{"formula": "CaTiCu2", "sg": "P4/mmm", "xc": "MACE-MPA-0 (machine-learned potential)", "lowest optical phonon at the zone centre (negative if imaginary) [cm⁻¹]": 101.7}
{"formula": "Ca2Bi10O17", "sg": "Cm", "xc": "r2SCAN+rVV10", "calculated least direct gap with spin-orbit coupling [eV]": 2.12}
{"formula": "Fe4CoNi2", "sg": "R-3m", "case": "(10-14) surface", "xc": "DFT (r2SCAN)", "surface energy [J/m2]": 2.49}
{"formula": "RuCu", "sg": "Amm2", "xc": "r2SCAN+rVV10", "volume [Å³/atom]": 12.5}
{"formula": "La4GeSbTe2", "sg": "P2/m", "xc": "DFT (r2SCAN)", "formation energy [eV/atom]": -1.63}
{"formula": "TiHfTaSe6", "sg": "P3m1", "xc": "DFT (LDA)", "formation energy [eV/atom]": -1.09}
{"formula": "Tl2AsCl5", "sg": "I4mm", "xc": "r2SCAN shifted to the HSE06 gap + SOC", "onset of direct absorption at 1 per μm [eV]": 3.96, "calculated onset above band gap [eV]": 0.17, "onset of direct absorption at 10 per μm [eV]": 4.19, "direct absorption at 589 nm [per μm]": 0.00, "efficiency of an ideal solar cell 0.5 μm thick by direct absorption [%]": 0.1}
{"formula": "γ-WO3", "case": "neutral missing tungsten atom (VW), 4e site (0.47, 0.53, 0.72), under W-rich conditions", "xc": "DFT (r2SCAN)", "change of net moment [μB]": 0.0}
{"formula": "RbLiPb2Br6", "sg": "R3", "xc": "r2SCAN+rVV10", "energy above hull [meV/atom]": 78, "cohesive energy [eV/atom]": 3.08, "density [g/cm³]": 4.76, "formation energy with spin-orbit coupling [eV/atom]": -1.271}
{"formula": "LaSc2Mg3", "sg": "P4/mmm", "xc": "hybrid DFT (HSE06)", "lowest optical phonon at the zone centre (negative if imaginary) [cm⁻¹]": 75.77}
{"formula": "CsNa2MnO4", "sg": "I-42m", "xc": "r2SCAN+U", "formation energy [eV/atom]": -1.77}
{"formula": "Nb2Mn3Au", "sg": "P63/mmc", "xc": "PET-OMat-S (machine-learned potential)", "elastic constant C44 [GPa]": 64.19, "Poisson's ratio (Hill average)": 0.330, "longitudinal speed of sound in a polycrystal [km/s]": 5.080, "transverse speed of sound in a polycrystal [km/s]": 2.557, "elastic Debye temperature [K]": 350.6}
{"formula": "non-crystalline Sn0.49In0.35Ge0.16Ox", "xc": "r2SCAN+rVV10", "remark": "a learned potential made the glass", "Cahill-Pohl minimum thermal conductivity at 300 K [W/(m K)]": 0.97, "Cahill-Pohl minimum thermal conductivity at high temperature [W/(m K)]": 1.1, "longitudinal speed of sound [km/s]": 5.27, "transverse speed of sound [km/s]": 2.70}
{"formula": "K5MnCl8", "sg": "Cmmm", "xc": "hybrid DFT (HSE06)", "calculated band gap [eV]": 2.01}
{"formula": "ScTi2Ta", "sg": "P4/mmm", "xc": "DFT (r2SCAN)", "electrons per atom (filled shells, Sc 3d)": 1.8, "band centre from the Fermi level (filled shells, Sc 3d) [eV]": -1.02, "electrons per atom (filled shells, Ti 3d)": 2.9, "band centre from the Fermi level (filled shells, Ti 3d) [eV]": -1.10, "electrons per atom (filled shells, Ta 5d)": 4.3, "band centre from the Fermi level (filled shells, Ta 5d) [eV]": -1.47}
{"formula": "Ag2MgInTe4", "sg": "I-4", "xc": "r2SCAN+rVV10", "unscreened plasma energy of free electrons [eV]": 2.48, "lowest plasmon [eV]": 12.72, "sunlight absorbed by an opaque piece [%]": 74, "daylight through a 10 nm film [%]": 70, "width of hyperbolic range [eV]": 0.00, "mean interband ε2 from 800 to 2500 nm": 4.8}
{"formula": "Na3VB6O13", "sg": "P212121", "xc": "LAK", "calculated least direct gap [eV]": 3.89}
{"formula": "AlC4N2H4Br3", "sg": "C2/c", "measured": "volume 15.39 Å³/atom (123 K, diffraction)", "xc": "r2SCAN+rVV10", "volume [Å³/atom]": 15.0}
{"formula": "SrBiSe3", "sg": "C2/m", "xc": "r2SCAN shifted to the HSE06 gap + SOC", "refractive index at 589 nm (along b)": 1.84, "refractive index at 589 nm (along a)": 3.73, "refractive index at 589 nm (perpendicular to the ab plane)": 4.24}
{"formula": "ordered YMg0.5Zn0.5", "sg": "P4/mmm", "xc": "DFT (r2SCAN)", "field gradient Vzz (Y) [×10²¹ V/m²]": -0.02, "field gradient Vzz (Mg) [×10²¹ V/m²]": -0.14, "field gradient's asymmetry (Mg)": 0.00, "quadrupole coupling size (Mg) [MHz]": 0.674, "highest NQR line (Mg) [MHz]": 0.202, "field gradient Vzz (Zn) [×10²¹ V/m²]": -0.34}
{"formula": "Ru4Al3Ge", "sg": "Im-3m", "xc": "vdW-DF3-opt1", "density of states within about 0.4 eV of the Fermi level [states/eV per atom]": 0.634, "highest zone-centre vibration of the computed cell [cm⁻¹]": 357.2, "energy of mixing from RuAl and RuGe in the Pm-3m structure [meV/atom]": -37.58}
{"formula": "Na3AgF6", "sg": "P21/c", "xc": "DFT (r2SCAN)", "volume [Å³/atom]": 13.1}
{"formula": "RhTe6I3", "sg": "R-3c", "case": "missing tellurium atom (VTe)", "xc": "DD-RSH-CAM", "remark": "further charges may be stable", "transition level above valence band (+2/+1) [eV]": 0.30, "transition level below conduction band (+2/+1) [eV]": 1.16, "transition level above valence band (+1/0) [eV]": 0.64, "transition level below conduction band (+1/0) [eV]": 0.82, "transition level above valence band (0/-2) [eV]": 1.39, "transition level below conduction band (0/-2) [eV]": 0.08}
{"formula": "TaCo2B", "sg": "P21/c", "case": "neutral missing boron atom (VB), B-rich regime", "xc": "DFT (r2SCAN)", "unrelaxed formation energy [eV]": 2.56, "change of net moment [μB]": 0.2}
{"formula": "Al5PAsSb3", "sg": "R3m", "case": "zinc incorporated on the aluminum sublattice (ZnAl) (next to 3 P and 1 Sb), sublattice concentration 1/20", "xc": "DFT (LDA)", "remark": "doubtful: it includes the strain energy of another functional's geometry", "substitution energy [eV]": 0.69}
{"formula": "VSn2PtS8", "sg": "P2/m", "case": "-3.6% [100] uniaxial strain, lateral dimensions fixed", "xc": "r2SCAN+rVV10", "density of states within about 0.4 eV of the Fermi level [states/eV per atom]": 0.268, "spin polarisation near the Fermi level [%]": 55.57, "largest spin moment on one atom [μB]": 1.252, "energy relative to the unstrained cell [meV/atom]": 12.85, "uniaxial stress, positive in tension [GPa]": -5.553}
{"formula": "Mg5Ti2Nb2C3O6", "sg": "P63/mmc", "xc": "DFT (r2SCAN)", "calculated band gap [eV]": 0.00}
{"formula": "(011) RbTiBr3 surface", "sg": "P-1", "case": "outermost layer RbBr, subsurface 2 Br, from the bulk band edges", "xc": "hybrid DFT (HSE06)", "surface electron affinity [eV]": 1.60}
{"formula": "SrCa4P8", "sg": "C2/m", "case": "temp. 300 K", "xc": "DFT (r2SCAN)", "median free path (heat carriers) [nm]": 30, "median speed (heat carriers) [km/s]": 3.1, "median lifetime (heat carriers) [ps]": 9.3}
{"formula": "InAlWO6", "sg": "P-31c", "xc": "DFT (r2SCAN)", "distance to the next valence band [eV]": 0.00}
{"formula": "KVF4", "sg": "Pna21", "xc": "hybrid DFT (HSE06)", "sizes of the largest moments within atomic spheres (V) [μB]": 1.51}
{"formula": "Li6FeV3(PO4)6", "sg": "P1", "xc": "r2SCAN+U", "other spins edge below the valence band top [eV]": 1.81, "other spins edge above the conduction band bottom [eV]": 1.55}